{"formula": "cubic cesium tin chloride", "sg": "Pm-3m", "case": "electrons as charge carriers", "xc": "r²SCAN with spin–orbit coupling", "remark": "The undoped crystal's own electrons and holes change the coefficient by 10 μV/K or more up to 10¹⁸ per cm³ at 900 K, and the second set's often at heavier doping and lower temperature too. Those values hang on the gap, and on giving electrons and holes the same relaxation time. r2SCAN usually makes a gap too narrow. HSE06 gives these bands a gap of 0.81 eV", "Seebeck coefficient S at T = 900 K and doping concentration 1e+18 cm⁻³ [uV/K]": -271, "Seebeck coefficient S at T = 900 K and doping concentration 1e+19 cm⁻³ [uV/K]": -295, "Seebeck coefficient S at T = 900 K and doping concentration 1e+20 cm⁻³ [uV/K]": -160}
{"formula": "RbLaGe2Cl8", "sg": "P-1", "xc": "HSE06", "calculated VBM–CBM gap [eV]": 4.5}
{"formula": "Sc4RhGa12", "sg": "Im-3m", "xc": "r²SCAN", "electron–phonon mass-enhancement parameter λ": 0.33, "share of the total EPC constant due to the three lowest-frequency phonon branches [%]": 13, "superconducting critical temperature T_c [K]": 0.00, "superconducting critical temperature T_c (anisotropic calculation) [K]": 0.00, "renormalized Sommerfeld coefficient γ_0(1 + λ_ep) [mJ/(K² mol of formula units)]": 13, "N(E_F) for both spins [per eV per atom]": 0.25}
{"formula": "InP (indium phosphide)", "case": "(Sn_In + S_P) complex", "xc": "r²SCAN", "metastable E(+2/+1) - E_VBM [eV]": 0.83, "metastable E(+1/0) - E_VBM [eV]": 0.87}
{"formula": "Zn16PdSn15O48", "sg": "R3", "xc": "r²SCANh", "calculated VBM–CBM gap [eV]": 3.1}
{"formula": "W(110)/HfS2 monolayer contact", "xc": "r²SCAN+rVV10", "remark": "the sheet didn't stay whole", "unrelaxed work of adhesion [J m-2]": 2.38, "interlayer spacing at the contact [angstrom]": 2.25, "work function Φ of the contact [eV]": 4.94, "vacuum level shift on adding the 2D layer [eV]": -0.110}
{"formula": "Pt2GeO6", "sg": "C2/m", "xc": "TM", "remark": "doubtful: it includes the strain energy of another functional's geometry", "E_form [eV atom⁻¹]": -0.9}
{"formula": "YCo2SiC", "sg": "Cmcm", "xc": "r²SCAN", "remark": "metallic, and in good metals electrons carry most of the heat", "K/G": 1.76, "longitudinal acoustic velocity [km/s]": 7.04, "sound velocity v_T (shear mode) [km/s]": 4.01, "average sound speed v_avg [km/s]": 4.45, "Debye characteristic temperature [K]": 566, "theoretical minimum κ_L [W/mK]": 1.5}
{"formula": "Sr3Mo2N6", "sg": "Imm2", "case": "at 600 kelvin", "xc": "r²SCAN", "lattice thermal conductivity along the a axis [W/mK]": 4.8, "lattice contribution to the b-axis thermal conductivity [W/mK]": 2.4, "lattice thermal conductivity along the c axis [W/mK]": 2.6}
{"formula": "MgIrSn2", "sg": "Cmcm", "case": "uniaxially strained by +3% along [001]", "xc": "PBEsol", "atomic volume [Å³ per atom]": 20}
{"formula": "La2Au2Bi", "sg": "P4/mbm", "xc": "r²SCAN+rVV10", "EFG tensor eigenvalue V_zz for La [×10²¹ V/m²]": 5.02, "magnitude of the La quadrupole coupling constant [MHz]": 25.0, "highest La NQR frequency [MHz]": 5.34, "EFG tensor eigenvalue V_zz for Bi [×10²¹ V/m²]": -58.5, "quadrupole asymmetry parameter for bismuth": 0.00}
{"formula": "In3Te2", "sg": "R-3m", "xc": "r²SCAN+rVV10", "atomic volume [Å³ per atom]": 30}
{"formula": "amorphous Sn75Ga16In9 oxide", "xc": "r²SCAN+rVV10", "remark": "a learned potential made the glass", "average Born effective charge of Ga [e]": 3.09, "average Born effective charge of In [e]": 3.38, "average Born effective charge of O [e]": -2.05, "average Born effective charge of Sn [e]": 4.06}
{"formula": "AgAlSiO4", "sg": "I-4", "case": "holes in the valence band", "xc": "r²SCAN with spin–orbit coupling", "remark": "The holes are so heavy that they may hop rather than move in bands, which the calculation assumes", "Seebeck coefficient S at T = 900 K and doping concentration 1e+18 cm⁻³ [uV/K]": 856, "Seebeck coefficient S at T = 900 K and doping concentration 1e+19 cm⁻³ [uV/K]": 658, "Seebeck coefficient S at T = 900 K and doping concentration 1e+20 cm⁻³ [uV/K]": 459, "Seebeck coefficient S at T = 900 K and doping concentration 1e+21 cm⁻³ [uV/K]": 258}
{"formula": "FeCo2PtN", "sg": "P4/mmm", "xc": "TM", "magnetization M [μB per atom]": 1.2}
{"formula": "Nb3Ir", "sg": "Pm-3n", "xc": "r²SCAN", "atomic volume [Å³ per atom]": 17, "experimental value": "volume 16.89 Å³/atom (diffraction)"}
{"formula": "CdTe (cadmium telluride)", "case": "Te_i defect", "xc": "r²SCAN+rVV10 with HSE06 band edges", "E(+1/0) - E_VBM [eV]": 0.36, "E_CBM - E(+1/0) [eV]": 1.21}
{"formula": "NaCrF6", "sg": "P-1", "xc": "r²SCAN+U", "convex hull distance ΔE_hull [meV atom⁻¹]": 0.0, "ρ [g/cc]": 2.88}
{"formula": "Y6MoO12", "sg": "R-3", "case": "+1.5% shear deformation between [11-20] and [1-100]", "xc": "PET-OMAD-S+D3(BJ) (machine-learned potential)", "E(ε) − E(0) [meV atom⁻¹]": 0.621, "shear stress [GPa]": 1.005}
{"formula": "Li2CuTaS4", "sg": "Pmn21", "xc": "r²SCAN", "electron mass parallel to the a-axis [mₑ]": 1.1, "electron effective mass m_e* along the c direction [mₑ]": 2.4, "electron m* (∥ b) [mₑ]": 3.1}
{"formula": "La4IrPtAu2", "sg": "P2/m", "xc": "r²SCAN", "elastic stiffness constant C11 [GPa]": 102, "elastic stiffness constant C12 [GPa]": 47.6, "elastic stiffness constant C13 [GPa]": 53.7, "elastic stiffness constant C22 [GPa]": 103, "elastic stiffness constant C23 [GPa]": 54.0, "elastic stiffness constant C33 [GPa]": 88.0}
{"formula": "Ba2LaMoO6", "sg": "C2/m", "xc": "r²SCAN+U shifted to the HSE06 gap", "static refractive index n(0)": 2.19, "electronic contribution to the dielectric constant": 4.79, "optical constant n at 589 nm": 2.27, "long-wavelength birefringence": 0.062, "birefringence at a wavelength of 589 nm": 0.076, "threshold energy for direct absorption of 1 per micrometer [eV]": 3.11}
{"formula": "a-Ti0.7Nb0.3O2.15", "xc": "r²SCAN+rVV10", "remark": "a learned potential made the glass", "harmonic c_V at 100 K [J/(g K)]": 0.224, "harmonic c_V at 150 K [J/(g K)]": 0.356, "harmonic c_V at 200 K [J/(g K)]": 0.460, "harmonic c_V at 250 K [J/(g K)]": 0.539, "harmonic c_V at 300 K [J/(g K)]": 0.597, "harmonic c_V at 400 K [J/(g K)]": 0.674}
{"formula": "hexagonal NbN(10-10)/orthorhombic Sr2Ta2O7(010)", "xc": "r²SCAN+rVV10", "remark": "this method failed a lab check: work of separation", "separation work [J m-2]": 0.72}